Simulation summary

We ran PBE on half-Heusler TiNiSn (at a pressure of 7.5 GPa) and found that its calculated VBM–CBM gap is 0.47 eV.

When PmPd$_{6}$Bi (Fm-3m) (wavelength: 633, thickness: 10) is calculated with PBEsol, for the best-conducting or the mean polarisation, the lowest plasmon energy ħω_p (highest-conductivity or averaged polarization) is 9.37 eV.

We ran r2SCAN+rVV10 on Mn$_{3}$Br$_{8}$ (C2/m) and found that its average volume per atom is 26.9 Å3/atom.

We ran PBEsol on alpha′-Ag$_{3}$In and found that its ⟨v$_{F}$⟩ is 12.21 10⁵ m/s, its G$_{Hill}$ is 26.93 GPa, its Hill-averaged Young's modulus is 74.35 GPa, its stiffness matrix element C11 is 119.5 GPa, its stiffness matrix element C12 is 95.50 GPa and its stiffness matrix element C44 is 45.88 GPa. Experimentally, Ag3In (alloy, P63/mmc) has a Young's modulus of 82.3 GPa (303 K, nanoindentation).

When CaNi$_{2}$SiP (I4mm) is calculated with r2SCAN, the average volume per atom is 14.5 Å3/atom.

We ran PET-OMat-S+D3(BJ) (machine-learned potential) on a sheet of 3R-MoS2 (R3m) (5 layers) and found that its energy of cleavage is 0.51 J m-2.

When ZrTiW2N4 (I-4m2) is calculated with PET-MAD-S 1.6 (machine-learned potential) (remark: without LO-TO splitting), the ω$_{max}$(Γ) is 543 cm-1.

We ran LDA on fluorite-type PtAl$_{2}$ (Fm-3m) (at a pressure of 3 GPa) and found that its lowest Γ-point phonon frequency excluding acoustic modes (imaginary reported as negative) is 252.8 cm-1.

When Li$_{3}$Ge (Fm-3m) is calculated with r2SCAN, the D$_{calc}$ is 2.60 g cm⁻³, the energy above the lowest-energy combination of other phases is 31 meV atom⁻¹, the cohesive energy E$_{c}$ is 2.50 eV/atom and the density of states at the Fermi level is 0.32 per eV per atom.

When Li$_{2}$CuSb (P6$_{3}$/mmc) is calculated with r2SCAN+rVV10, the D$_{calc}$ is 4.65 g cm⁻³, the energy above the lowest-energy combination of other phases is 36 meV atom⁻¹, the cohesive energy E$_{c}$ is 3.00 eV/atom and the density of states at the Fermi level is 0.08 per eV per atom.

We ran r2SCAN+rVV10 on a NiPdO$_{4}$(011) slab (P2$_{1}$/c) and found that its semilocal electron affinity χ = E$_{vac}$ − E$_{C}$ is 7.36 eV and its surface ionisation energy I at the semilocal level is 7.79 eV.

We ran DD-r2SCANH with spin-orbit coupling on elpasolite Cs$_{2}$NaYF$_{6}$ and found that its E$_{g}$^dir − E$_{g}$ (DD-r2SCANH) is 0.00 eV.